Laboratory data

According to lab measurements, CaCO3 (Pnma, relative to tetramethylsilane, by solid-state NMR, on aragonite in partly carbonated γ-Ca₂SiO₄, for C) has an NMR chemical shift of 171.2 ppm.
In the laboratory, MgV2O6 (C2/m, relative to liquid VOCl₃, for V) shows an NMR chemical shift of -534 ppm.